r²SCAN+rVV10 run on Al2MgP4Si (space group Pmn21), (100)-oriented surface finished: specific surface energy = 1.00 J m⁻²
r²SCAN+U, at the ground state's structure run on CaHfLa2O6 (space group R-3) finished: Ce(III) 5d level depth below E_C (est.) = 0.51 eV
r²SCAN+rVV10 run on Ac3PuRb4Te8 (space group R-3m) finished: opposite-spin valence band edge below the VBM = 0.39 eV, onset of opposite-spin states above the bottom of the conduction band = 0.91 eV
HSE06 hybrid DFT run on YZnAsO (space group P4/nmm) finished: calculated electronic band gap = 1.80 eV [experimental value: band gap 1.9 eV (optical)]
r²SCAN+U run on Ca2CrF6 (space group P42/mnm) finished: main component V_zz of the EFG tensor at Ca = 3.09 ×10²¹ V/m², Ca quadrupolar asymmetry parameter η_Q = 0.51, magnitude of e²qQ/h at the Ca site = 3.05 MHz, Ca NQR frequency ν_NQR (highest line) = 0.636 MHz, main component V_zz of the EFG tensor at Cr = 10.7 ×10²¹ V/m², Cr quadrupolar asymmetry parameter η_Q = 0.21
r2SCAN meta-GGA run on Cu5MgY4 (space group P4/mmm) finished: DOS(E_F) = 0.56 per eV per atom
r2SCAN meta-GGA run on In9La2Sr (space group P4/mmm) finished: shear modulus μ = 27.7 GPa, modulus of elasticity in tension = 69.8 GPa, Poisson coefficient = 0.26, density = 7.08 g/cm³, bulk modulus of elasticity = 48.2 GPa, elastic anisotropy (universal index) = 0.11
r²SCAN+U run on O5TaW (space group C2/c) finished: largest atomic magnetic moment = 0.41 Bohr magnetons, spontaneous magnetization = 0.00 T, FM stabilisation energy against the most favourable competing order = -6 meV per magnetic atom